First-principles data

CuAu-ordered Ga0.5Al0.5As (#115), +1.2% (110) biaxial strain by DFT (PBEsol) → lattice constant a 4.025 Å, lattice constant c 5.749 Å, density 4.397 g/cm³, mean distance to the nearest neighbour 2.471 Å, shortest distance from As to its first shell of neighbours 2.469 Å, longest distance from As to its first shell of neighbours 2.477 Å
hexagonal NbB2, uniaxial strain ε = -1% along [11-20] by DFT (r2SCAN) → phonon-limited resistivity at 300 K 10 μΩ cm; vs experimental value: unstrained NbB2 (hexagonal, P6/mmm): resistivity 32 μΩ cm
zircon-type ScAsO4 (#141), gap: G0W0 by the Bethe-Salpeter equation (on r2SCAN's bands) → binding energy of the lowest singlet exciton by the Bethe-Salpeter equation 0.646 eV, height of the first bright exciton above the lowest singlet 459 meV, separation of the lowest singlet from the first that isn't dark 336 meV
orthorhombic RbTlMgF6 (#74), spin-restricted by DFT (r2SCAN) → formation energy -2.8 eV per atom
cubic BAs, at 10 gigapascals by DFT (PBEsol) → lattice constant a 4.670 Å, density 5.591 g/cm³, mean distance to the nearest neighbour 2.022 Å, shortest distance from As to its first shell of neighbours 2.022 Å, longest distance from As to its first shell of neighbours 2.022 Å, change in volume -6.078 %; vs experimental value: BAs (zincblende, F-43m) at ambient pressure: a = 4.776 Å (298 K), density 5.22 g/cm³ (300 K)
NaFe2O4 (P-1) by r2SCAN+U+rVV10 → largest atomic moment 3.93 μB, magnetisation 0.00 T, lead of parallel spins over the best other order -63 meV per magnetic atom
rhombohedral Na3SbS3 (#160) by DFT (r2SCAN) → density 2.61 g/cm³, energy above competing phases 38 meV/atom, cohesive energy 3.10 eV/atom
cubic Y7Fe6Co16 (#225) by DFT (r2SCAN) → magnetic moment 1.2 μB per atom
monoclinic Cs4BaAs2 (#15) by DFT (PBE) → volume 51 Å³ per atom
rock-salt MgSe (Fm-3m) by hybrid DFT (HSE06) → calculated band gap 2.7 eV; vs experimental value: MgSe (zinc blende, F-43m): band gap 4.05 eV (300 K)
rhombohedral Pb2SeI2 (#166) by r2SCAN+rVV10 → formation energy -0.7 eV per atom
cubic ordered GaP0.25As0.75 (#215) by GFN1-xTB (tight binding) → volume 24 Å³ per atom
sulvanite Cu3NbSe4 (#215) by hybrid DFT (HSE06) → calculated least direct gap 2.70 eV; vs experimental value: smallest direct gap 2.45 eV (powder, optical absorption)
tetragonal CsMoAsO6 (#78) by r2SCAN with independent particles and HSE06's gap, at 589 nm → birefringence at 589 nm, if that lies below the direct gap 0.038, refractive index at 589 nm, if that lies below the direct gap 2.35
tetragonal ordered Ge0.75Si0.25 (#115) by AM05 → calculated smallest direct gap 0.603 eV
tetragonal IrCuAl2 (#123), at the lattice parameters of NiCuAl2 by DFT (r2SCAN) → calculated band gap 0.0 eV